Computed values

When Tl₂SeS₂ in No. 36 is calculated with r2SCAN+SOC, the r2SCAN gap with the coupling is 0.70 eV.
We ran r²SCAN on Sc₅Sb₃N in No. 193 (remark: metallic, and in good metals electrons carry most of the heat) and found that its bulk over shear modulus is 1.71, its longitudinal sound speed is 5.26 km/s, its transverse sound speed is 3.01 km/s, its mean sound speed is 3.34 km/s, its Debye temperature is 367 K and its minimum lattice thermal conductivity is 0.85 W/(m K).
Experiment gives ZrO2 (P21/c) a shear modulus of 97 GPa (baddeleyite), a Young's modulus of 241 GPa (monoclinic), a Poisson's ratio of 0.3 (monoclinic, ceramic), a density of 5.83 g/cm³ (monoclinic, theoretical (fully dense)) and a bulk modulus of 159 GPa (powder, 298 K, synchrotron X-ray diffraction under hydrostatic pressure). We ran r²SCAN on monoclinic ZrO₂ and found that its shear modulus is 91.6 GPa, its Young's modulus is 237 GPa, its Poisson ratio is 0.29, its density is 5.78 g/cm³, its hydrostatic bulk modulus is 176 GPa and its universal anisotropy index is 0.74.
We ran B3PW91 on Ti2Pd2GaSb in Ama2 (at 10 GPa) and found that its calculated band gap is 1.4 eV.
When Ga₇P₂Sb₅ in No. 160 is calculated with HSE06, the calculated band gap is 0.0 eV.
When HfBe5 in P6/mmm is calculated with r²SCAN, the rms displacement at 298 K (Hf, c) is 0.062 Å, the rms displacement at 298 K (Hf, perpendicular to c) is 0.058 Å, the rms displacement at 298 K (Be, c) is 0.069 Å and the rms displacement at 298 K (Be, perpendicular to c) is 0.078 Å.
When Ca4InBi in P4/mmm is calculated with r²SCAN, the nearest neighbours (Ca–In) is 3.24 Å and the nearest neighbours (Ca–Bi) is 3.35 Å.
As measured, BiOF (P4/nmm) has a volume of 14.66 Å³/atom (diffraction). When BiOF in No. 198 is calculated with r²SCAN, the volume is 17 Å³/atom.
We ran r²SCAN on SrZnPdF6 in P312 (at 300 K) and found that its median free path (heat carriers) is 17 nm, its median speed (heat carriers) is 2.2 km/s and its median lifetime (heat carriers) is 7.8 ps.
When Mg₄In₅Bi in No. 47 is calculated with r²SCAN, the nearest neighbours (Mg–In) is 3.19 Å, the nearest neighbours (Mg–Mg) is 3.19 Å and the nearest neighbours (Bi–Bi) is 3.28 Å.
We ran r²SCAN on YScWO₆ in No. 163 and found that its gap slope with pressure is 13.4 meV/GPa, its calculated gap slope with log volume is -1.99 eV, its calculated least direct gap slope with log volume is -2.09 eV and its hydrostatic bulk modulus is 149 GPa.
We ran linear response in r2SCAN on Ca₅Rh₂ in No. 15 and found that its electron-phonon coupling λ in r2SCAN, with any correction for spin-orbit coupling is 0.16.